| formula | symmetry | method | predicted energy of the 5d–4f luminescence of Ce³⁺ [eV] |
|---|---|---|---|
| LaOI | P4/nmm, tetragonal | an estimate of Ce³⁺'s light (PBEsol ΔSCF and a learned potential's force constants, scaled to measurement) | 3.15 |
| Sr2SiO4 | Pnma | an estimate of Ce³⁺'s light (r2SCAN+U ΔSCF and a learned potential's force constants, scaled to measurement) | 2.08 |
| YS2 | C2/m, monoclinic | an estimate of Ce³⁺'s light (PBEsol ΔSCF and a learned potential's force constants, scaled to measurement) | 2.44 |
| LiGdOSe | P4/nmm, tetragonal | an estimate of Ce³⁺'s light (PBEsol ΔSCF and a learned potential's force constants, scaled to measurement) | 2.67 |
| monazite-type YPO4 | - | an estimate of Ce³⁺'s light (PBEsol ΔSCF and a learned potential's force constants, scaled to measurement) | 3.85 |
| BaLuGaO2Se2 | Pnma, orthorhombic | an estimate of Ce³⁺'s light (r2SCAN+U ΔSCF and a learned potential's force constants, scaled to measurement) | 1.73 |
| Sr3Ga3Ge2TaO14 | P321, trigonal | an estimate of Ce³⁺'s light (r2SCAN+U ΔSCF and a learned potential's force constants, scaled to measurement) | 3.32 |